When orthorhombic HfTe5 (space group Cmcm) is calculated with r2SCAN+rVV10, the bulk modulus B is 25 GPa.
We ran r²SCAN on monoclinic Sn2ZnAg2Pd5 (space group C2/m) and found that its bulk modulus B is 144 GPa.
When B2 MoW is calculated with EAM (force field), the bulk modulus B is 295 GPa.
We ran r²SCAN on monoclinic NaB2F7 (space group P2_1) and found that its bulk modulus B is 7 GPa.
Measurements on GaCuO2 (R-3m) find a bulk modulus of 202 GPa (delafossite, powder). When delafossite GaCuO2 is calculated with LDA, the bulk modulus B is 195 GPa.
As measured, CdS (wurtzite, P63mc) has a bulk modulus of 62 GPa (298 K). We ran PBEsol on orthorhombic CdS (space group Cmc2_1) and found that its bulk modulus B is 62 GPa.
When cubic Tl2TeCl6 (space group Fm-3m) is calculated with r2SCAN+rVV10, the bulk modulus B is 23 GPa.
When monoclinic B2NP (space group Cm) is calculated with LDA, the bulk modulus B is 196 GPa.
We ran r²SCAN on hexagonal VTa4N5 (space group P-6m2) and found that its bulk modulus B is 354 GPa.
When cubic CuAl3 (space group Pm-3m) is calculated with PBEsol, the bulk modulus B is 100 GPa.
We ran r²SCAN on Th7C5 (space group Immm) and found that its bulk modulus B is 83 GPa.
When CsCl-type TlMg is calculated with PBEsol, the bulk modulus B is 39 GPa.
When tetragonal ZnMg4O5 (space group I4/m) (no spin) is calculated with r²SCAN, the bulk modulus B is 172 GPa.
When Ti2HfCN2 (space group Imm2) is calculated with PET-MAD-S 1.6 (machine-learned potential), the bulk modulus B is 244 GPa.
We ran PET-OMAD-S (machine-learned potential) on L12 Zn3Ti (space group Pm-3m) and found that its bulk modulus B is 92 GPa.
We ran PET-OMat-S (machine-learned potential) on TaVN (space group P3m1) and found that its bulk modulus B is 235 GPa.
We ran r2SCAN+rVV10 on monoclinic SrBa3B8O16 (space group P2) and found that its bulk modulus B is 70 GPa.
We ran PBEsol on cubic Hf3Ge (space group Pm-3n) and found that its bulk modulus B is 124 GPa.
When BaPbF4 (space group P4/mmm) is calculated with r²SCAN, the bulk modulus B is 69 GPa.
We ran PBEsol on hexagonal Nb3HfB8 (space group P6/mmm) and found that its bulk modulus B is 293 GPa.
We ran rev-vdW-DF2 on monoclinic AlBN2 (space group Cm) and found that its bulk modulus B is 215 GPa.
When LiNbO2 (space group P63/mmc) is calculated with r²SCAN, the bulk modulus B is 159 GPa.
When cubic SrBa7 (space group Fm-3m) is calculated with PET-OMAD-S (machine-learned potential), the bulk modulus B is 7 GPa.
As measured, TaC (Fm-3m) at ambient pressure has a bulk modulus of 344 GPa (room-temperature experiment of Brown et al. 1966). We ran PBEsol on rock-salt TaC (at 5 GPa) and found that its bulk modulus B is 368 GPa.